Compound, Symmetry, System, Functional, Remark, Result, measured
ScRhNiZn, F-43m, -, PBEsol+DMFT, -, electronic heat capacity coefficient γ 7.332 mJ/(mol K²), -
intermetallic CrRh2Cu, #47, -, DFT-r2SCAN, -, energy above hull 51 meV/atom; cohesive energy 4.63 eV/atom; states at Fermi level 0.81 per eV per atom; unenhanced Sommerfeld coefficient 7.64 mJ/(mol K²); density 10.22 g/cm³, -
intermetallic Ti2WAl, #225, -, DFT-r2SCAN, -, energy above hull 21 meV/atom; cohesive energy 5.50 eV/atom; states at Fermi level 0.73 per eV per atom; unenhanced Sommerfeld coefficient 6.88 mJ/(mol K²); density 8.00 g/cm³; formation energy with spin-orbit coupling -0.264 eV/atom, -
intermetallic NbAg5, #123, -, PBEsol+DMFT, -, electronic heat capacity coefficient γ 7.698 mJ/(mol K²), -
Hf2Ti4C3S3, #15, -, DFT-r2SCAN, -, energy above hull 17 meV/atom; cohesive energy 6.69 eV/atom; states at Fermi level 0.23 per eV per atom; unenhanced Sommerfeld coefficient 6.4 mJ/(mol K²); density 7.06 g/cm³; formation energy with spin-orbit coupling -1.430 eV/atom, -
intermetallic BaInBi2, #15, -, r²SCAN+rVV10, -, energy above hull 42 meV/atom; cohesive energy 3.09 eV/atom; states at Fermi level 0.35 per eV per atom; unenhanced Sommerfeld coefficient 3.28 mJ/(mol K²); density 7.90 g/cm³; formation energy with spin-orbit coupling -0.602 eV/atom, -
intermetallic TaNb3In, #12, -, DFT-r2SCAN, -, energy above hull 57 meV/atom; cohesive energy 5.94 eV/atom; states at Fermi level 0.99 per eV per atom; unenhanced Sommerfeld coefficient 11.65 mJ/(mol K²); density 10.18 g/cm³; formation energy with spin-orbit coupling -0.016 eV/atom, -
lithium protactinium zirconium selenide Li3Pa3ZrSe8, #166, -, DFT-r2SCAN, -, energy above hull 41 meV/atom; cohesive energy 4.85 eV/atom; states at Fermi level 0.49 per eV per atom; unenhanced Sommerfeld coefficient 17.2 mJ/(mol K²); density 6.46 g/cm³; formation energy with spin-orbit coupling -1.531 eV/atom, -
K4Sc3PaS8, R-3m, -, DFT-r2SCAN, -, energy above hull 31 meV/atom; cohesive energy 4.79 eV/atom; states at Fermi level 0.58 per eV per atom; unenhanced Sommerfeld coefficient 21.8 mJ/(mol K²); density 3.37 g/cm³; formation energy with spin-orbit coupling -1.945 eV/atom, -
ZrGeTe, #129, -, DFT-PBEsol, -, lowest optical phonon at the zone centre (negative if imaginary) 94.08 cm⁻¹; mean linear thermal expansion coefficient at 300 K 10.72 10⁻⁶/K; mean Grüneisen parameter at 300 K 1.710; heat capacity at constant pressure at 300 K 72.36 J/(mol K); entropy at 298.15 K 101.58 J/(mol K), -
ruthenium bismuth oxide RuBi2O6, #12, biaxially strained by -1.6% in the (100) plane, PBEsol+DMFT, -, electronic heat capacity coefficient γ 5.760 mJ/(mol K²), -
VTe2, C2/m, -, r²SCAN+rVV10, -, isochoric heat capacity (50 K) 31.2 J/(mol K); isochoric heat capacity (100 K) 55.2 J/(mol K); isochoric heat capacity (200 K) 68.7 J/(mol K); isochoric heat capacity (298 K) 72.0 J/(mol K); isochoric heat capacity (600 K) 74.1 J/(mol K); isochoric heat capacity (1000 K) 74.7 J/(mol K), "heat capacity = 74.37 J/(mol K) (298.15 K, calorimetry)"
intermetallic ZrIr5, #65, -, DFT-r2SCAN, -, energy above hull 63 meV/atom; cohesive energy 7.36 eV/atom; states at Fermi level 0.87 per eV per atom; unenhanced Sommerfeld coefficient 12.36 mJ/(mol K²); density 19.27 g/cm³; formation energy with spin-orbit coupling -0.469 eV/atom, -
cobalt rhodium bromide Co2RhBr8, #12, -, r²SCAN+U+rVV10, -, energy above hull 112 meV/atom; states at Fermi level 0.39 per eV per atom; unenhanced Sommerfeld coefficient 10.2 mJ/(mol K²); density 4.72 g/cm³, -
Ca4MgAu, C2/c, -, DFT-r2SCAN, -, energy above hull 71 meV/atom; cohesive energy 2.54 eV/atom; states at Fermi level 0.81 per eV per atom; unenhanced Sommerfeld coefficient 11.40 mJ/(mol K²); density 3.15 g/cm³; formation energy with spin-orbit coupling -0.305 eV/atom, -
lanthanum beryllium oxide La2BeO4, #14, -, "a learned potential, harmonic, at constant volume, without any electrons' part, on a structure that the potential relaxed and DFT didn't", -, harmonic heat capacity at 298 K by a learned potential 132.3 J/(mol K), -
Y4In2O, P21/m, -, DFT-r2SCAN, -, energy above hull 40 meV/atom; cohesive energy 4.75 eV/atom; states at Fermi level 0.33 per eV per atom; unenhanced Sommerfeld coefficient 5.39 mJ/(mol K²); density 5.39 g/cm³, -
intermetallic WNi6Au, #123, -, DFT-r2SCAN, -, energy above hull 37 meV/atom; cohesive energy 4.91 eV/atom; states at Fermi level 0.38 per eV per atom; unenhanced Sommerfeld coefficient 7.12 mJ/(mol K²); density 12.79 g/cm³, -
iridium indium boride Ir3InB2, #51, -, DFT-r2SCAN, -, energy above hull 57 meV/atom; cohesive energy 6.25 eV/atom; states at Fermi level 0.29 per eV per atom; unenhanced Sommerfeld coefficient 4.08 mJ/(mol K²); density 15.43 g/cm³; formation energy with spin-orbit coupling -0.200 eV/atom, -
Pb2Ti4O9F2, #12, -, DFT-r2SCAN, -, vibrational entropy (50 K) 39 J/(mol K); vibrational entropy (100 K) 110 J/(mol K); vibrational entropy (200 K) 257 J/(mol K); vibrational entropy (298 K) 379 J/(mol K); vibrational entropy (600 K) 639 J/(mol K); vibrational entropy (1000 K) 847 J/(mol K), -
intermetallic PtZn3, #59, -, DFT-r2SCAN, -, energy above hull 16 meV/atom; cohesive energy 2.95 eV/atom; states at Fermi level 0.27 per eV per atom; unenhanced Sommerfeld coefficient 2.52 mJ/(mol K²); density 11.58 g/cm³; formation energy with spin-orbit coupling -0.409 eV/atom, -
61HfO2-39SiO2 glass (mol%), -, -, r²SCAN+rVV10, a learned potential made the glass, vibrational entropy at 300 K 2.15 k_B per atom; zero-point energy 81.9 meV/atom, -
nickel silver selenide Ni5AgSe, #123, -, PBEsol+DMFT, -, electronic heat capacity coefficient γ 21.035 mJ/(mol K²), -
barium bismuth oxide Ba10Bi4O3, #139, -, r²SCAN+rVV10, -, vibrational entropy (50 K) 184 J/(mol K); vibrational entropy (100 K) 394 J/(mol K); vibrational entropy (200 K) 656 J/(mol K); vibrational entropy (298 K) 819 J/(mol K); vibrational entropy (600 K) 1112 J/(mol K); vibrational entropy (1000 K) 1326 J/(mol K), -
BaAg2BiAs, P4/nmm, -, r²SCAN+rVV10, -, energy above hull 20 meV/atom; cohesive energy 3.38 eV/atom; states at Fermi level 0.25 per eV per atom; unenhanced Sommerfeld coefficient 3.00 mJ/(mol K²); density 8.21 g/cm³; formation energy with spin-orbit coupling -0.538 eV/atom, -
Ge38As31Te31 glass, -, -, r²SCAN+rVV10, a learned potential made the glass, vibrational entropy at 300 K 4.99 k_B per atom; zero-point energy 25.0 meV/atom, -
intermetallic La2CoIn8, #123, -, DFT-r2SCAN, -, energy above hull 14 meV/atom; cohesive energy 3.32 eV/atom; states at Fermi level 0.39 per eV per atom; unenhanced Sommerfeld coefficient 10.1 mJ/(mol K²); density 7.62 g/cm³, -
ScGaTeO6, #163, -, DFT-r2SCAN, -, vibrational entropy (50 K) 5.4 J/(mol K); vibrational entropy (100 K) 27.0 J/(mol K); vibrational entropy (200 K) 86.4 J/(mol K); vibrational entropy (298 K) 143.1 J/(mol K); vibrational entropy (600 K) 273.6 J/(mol K); vibrational entropy (1000 K) 381.6 J/(mol K), -
ScAlO3 (scandium aluminate), #148, -, DFT-r2SCAN, -, vibrational entropy (50 K) 1.5 J/(mol K); vibrational entropy (100 K) 9.0 J/(mol K); vibrational entropy (200 K) 38.0 J/(mol K); vibrational entropy (298 K) 68.5 J/(mol K); vibrational entropy (600 K) 140.0 J/(mol K); vibrational entropy (1000 K) 200.0 J/(mol K), -
Y4ZrSi3, P-31m, -, DFT-r2SCAN, -, energy above hull 38 meV/atom; cohesive energy 5.29 eV/atom; states at Fermi level 0.52 per eV per atom; unenhanced Sommerfeld coefficient 9.92 mJ/(mol K²); density 4.70 g/cm³, -
ScGeSi, #63, -, "r²SCAN, quasi-harmonic to first order, at constant pressure, with the electrons' part, if any", -, heat capacity at constant pressure at 300 K by r2SCAN 70.2 J/(mol K), -
Sc4CoRu2In, R-3m, -, DFT-r2SCAN, -, energy above hull 65 meV/atom; cohesive energy 4.97 eV/atom; states at Fermi level 0.50 per eV per atom; unenhanced Sommerfeld coefficient 9.44 mJ/(mol K²); density 6.58 g/cm³, -